DFT results

Compound & Space group & System & Theory & Remark & Result & observed \\
\hline
AgPdF3 & P21/m & - & DFT (r2SCAN) & - & calculated direct band gap 0.76 eV & - \\
MnTaO4 & P2/c & - & r²SCAN+U & - & calculated direct band gap 1.17 eV & - \\
Mn1 Na2 Se4 U1 & P2/m & - & hybrid DFT (HSE06) & - & calculated direct band gap 2.15 eV & - \\
CaLaCuSe3 & Pnma & - & hybrid DFT (HSE06) & - & calculated direct band gap 1.66 eV; calculated band gap including spin-orbit coupling 1.63 eV & - \\
Bi1 O5 P1 Pb1 & P$\bar{1}$ & - & hybrid DFT (HSE06) & - & calculated direct band gap 4.81 eV; calculated band gap including spin-orbit coupling 4.36 eV; calculated smallest same-k valence-to-conduction gap with SOC 4.45 eV & - \\
CuIn3P2S2 & Fmm2 & - & hybrid DFT (HSE06) & - & calculated direct band gap 0.97 eV & - \\
Cr2 Se6 Zn1 Zr1 & Cm & - & r²SCAN+rVV10 & - & calculated direct band gap 0.45 eV & - \\
CaMgAsI & P3m1 & - & hybrid DFT (HSE06) & - & calculated direct band gap 2.83 eV & - \\
Au1 S1 Tl1 & Pmma & - & hybrid DFT (HSE06) & - & calculated direct band gap 0.88 eV; calculated band gap including spin-orbit coupling 0.00 eV & - \\
O6 Pb3 Pu1 & R$\bar{3}$ & - & r²SCAN+U & - & calculated direct band gap 1.31 eV; calculated band gap including spin-orbit coupling 1.18 eV & - \\
Cr2 Na2 Se6 Ta1 & C2/m & - & hybrid DFT (HSE06) & - & calculated direct band gap 0.85 eV & - \\
MnVI4 & P2/m & - & hybrid DFT (HSE06) & - & calculated direct band gap 3.39 eV; calculated band gap including spin-orbit coupling 3.33 eV & - \\
Se2 Te1 Zn3 & P3m1 & - & hybrid DFT (HSE06) & - & calculated direct band gap 1.38 eV; calculated band gap including spin-orbit coupling 1.07 eV & - \\
Au1 K1 S1 & Pnma & - & hybrid DFT (HSE06) & - & calculated direct band gap 3.04 eV; calculated band gap including spin-orbit coupling 2.75 eV & - \\
Nd1 Rb2 Se4 Y1 & P2/m & - & hybrid DFT (HSE06) & 4f levels left out & calculated direct band gap 2.68 eV & - \\
Na2Al2SnS6 & C2/m & - & hybrid DFT (HSE06) & - & calculated direct band gap 2.85 eV; calculated band gap including spin-orbit coupling 2.63 eV; calculated smallest same-k valence-to-conduction gap with SOC 2.85 eV & - \\
Bi2 S3 Sn2 Te2 & P$\bar{3}$m1 & - & hybrid DFT (HSE06) & - & calculated direct band gap 0.41 eV; calculated band gap including spin-orbit coupling 0.08 eV; calculated smallest same-k valence-to-conduction gap with SOC 0.08 eV & - \\
Al2 Ca3 F12 & Ia$\bar{3}$d & - & hybrid DFT (HSE06) & - & calculated direct band gap 10.00 eV & - \\
As2 Se1 Te2 & P2$_1$/c & - & hybrid DFT (HSE06) & - & calculated direct band gap 1.15 eV & - \\
Rb3FeBr5 & Ibam & - & r²SCAN+U+rVV10 & - & calculated direct band gap 2.89 eV & - \\
Ba1 Mo1 S4 & C2/m & - & hybrid DFT (HSE06) & - & calculated direct band gap 1.64 eV & - \\
Co1 H6 Nd1 & R$\bar{3}$m & - & hybrid DFT (HSE06) & 4f levels left out & calculated direct band gap 3.44 eV & - \\
O1 S1 Th1 & P4/nmm & at the r²SCAN equilibrium geometry & DD-r²SCANH with spin-orbit coupling & - & calculated direct band gap 2.30 eV & band gap = 2.22 eV (single crystal, single-crystal optical absorption) \\
Fe1 Mo1 O6 Pa1 & P$\bar{3}$1c & - & hybrid DFT (HSE06) & - & calculated direct band gap 0.80 eV & - \\